First-principles data

Calculations on Ba3InP3 (Pnma) with DFT (r2SCAN) yield a volume of 31.8 Å3/atom.
Calculations on NiGeS (Pca2_1, No. 29) with DFT (r2SCAN) yield a volume of 14.8 Å3/atom.
With r2SCAN+rVV10, we obtain for Ba4Tb2Cd3S10 (Cmc21) a volume of 26.1 Å3/atom.
Experiment gives RbLiMo3O10 (Pnma) a volume of 14.59 Å³/atom (296 K, diffraction). Calculations on RbLiMo3O10 (Pnma) with DFT (r2SCAN) yield a volume of 14.9 Å3/atom.
Calculations on ZnCa2O3 (Cmc2_1, No. 36) with hybrid DFT (HSE06) yield a volume of 14.8 Å3/atom.
Calculations on Be2PbSiP4 (I-4) with DFT-PBEsol yield a volume of 18.4 Å3/atom.
Calculations on TiNbMoZn (P4mm) with DFT (r2SCAN) yield a volume of 16.0 Å3/atom.
Calculations on BiSbSTeSe (Cm, No. 8) with rVV10 yield a volume of 30.3 Å3/atom.
Calculations on CoCr3 (Pm-3n, No. 223) (under uniaxial strain of +1.6% in the [001] direction) with MEAM (force field) yield a volume of 12.4 Å3/atom.
With DFT (r2SCAN), we obtain for Sr3SbO6 (R-3) a volume of 15.5 Å3/atom.
Calculations on BaPdZn2 (R3m) with DFT (r2SCAN) yield a volume of 24.3 Å3/atom.
In experiments on ZnMn (Pm-3m), the volume is 14.47 Å³/atom (diffraction). With vdW-DF-cx, we obtain for ZnMn (P4/mmm, No. 123) a volume of 12.9 Å3/atom.
Calculations on Ce2TeF4 (R-3m, No. 166) with r2SCAN+U yield a volume of 17.7 Å3/atom.
With PET-OMat-S (machine-learned potential), we obtain for Ni2CoNb3Si3 (P3m1, No. 156) (under biaxial strain of -0.5% in the (0001) plane) a volume of 15.3 Å3/atom.
With DFT (r2SCAN), we obtain for RuSr2NaO6 (P2_1/c, No. 14) a volume of 13.2 Å3/atom.
With DFT-PBEsol, we obtain for RuSr3O6 (C2/m, No. 12) (under uniaxial strain of -1% in the [100] direction) a volume of 14.4 Å3/atom.
Calculations on ordered Hf0.5Ti0.5Te2 (P2/m, No. 10) with optB88-vdW yield a volume of 30.1 Å3/atom.
With PET-OMAD-S (machine-learned potential), we obtain for ordered Zn0.75Hg0.25S (Amm2, No. 38) a volume of 21.7 Å3/atom.
Calculations on Ag4Se (I4/m, No. 87) with DFT (r2SCAN) yield a volume of 18.3 Å3/atom.
With r2SCAN+rVV10, we obtain for C26H18Br2Cl2CuN4O6S2 (P-1, No. 2) a volume of 11.2 Å3/atom.
With optB86b-vdW, we obtain for AlPdSr2 (R3m, No. 160) a volume of 33.3 Å3/atom.
With DFT (r2SCAN), we obtain for YRuAl (Pnma) a volume of 18.9 Å3/atom.
Experimentally, TiGe2 (Fddd) has a volume of 15.97 Å³/atom (diffraction). With DFT (LDA), we obtain for C54 TiGe2 (Fddd) a volume of 15.3 Å3/atom.
With MACE-MPA-0 (machine-learned potential), we obtain for Cd5Be3S7Te (Cm) (-3% uniaxial strain along [010]) a volume of 21.8 Å3/atom.
Calculations on TiCu2Sb (P4/mmm, No. 123) with DFT (r2SCAN) yield a volume of 15.3 Å3/atom.
With hybrid DFT (HSE06), we obtain for RuTa5 (C2/m, No. 12) a volume of 17.1 Å3/atom.
In the lab, Cu3AsS4 (Pmn21) shows a volume of 18.46 Å³/atom (diffraction). With DFT (r2SCAN), we obtain for Cu3AsS4 (P-43m, No. 215) a volume of 18.2 Å3/atom.
With PET-MAD-S 1.6 (machine-learned potential), we obtain for W3Ti2Ta3 (Immm, No. 71) (under uniaxial strain of +0.8% in the [001] direction) a volume of 17.0 Å3/atom.
Experiment gives MgS (Fm-3m) a volume of 17.61 Å³/atom (diffraction). Calculations on MgS (P4_2/mnm, No. 136) with DFT (LDA) yield a volume of 22.9 Å3/atom.
With r2SCAN+U+rVV10, we obtain for MnTlLiBr6 (P312, No. 149) a volume of 26.7 Å3/atom.
Calculations on Ru2SrO6 (P6_3/mcm, No. 193) with DFT (r2SCAN) yield a volume of 13.8 Å3/atom.
With DFT (r2SCAN), we obtain for MgSc2Si2O8 (P21/c) a volume of 11.7 Å3/atom.